Experimentally, Fe2CoGe (F-43m) has a saturation moment per atom of 1.35 μB (polycrystal, 5 K, SQUID magnetometry at 5 T). DFT-HSE06 gives monoclinic Fe₂CoGe (C2/m, #12) a net moment of 1.99 μB per atom.